Calculated properties

MgTe (F-43m), -1.5% uniaxial strain along [111] by revPBE0 => calculated energy band gap 4.0 eV; vs expt.: unstrained MgTe (F-43m): band gap = 3.5 eV (quoted in the Experimental column of Table 1)
rhombohedral CdAl4Sb4S (R3m, no. 160) by HSE06+D3 => calculated energy band gap 1.4 eV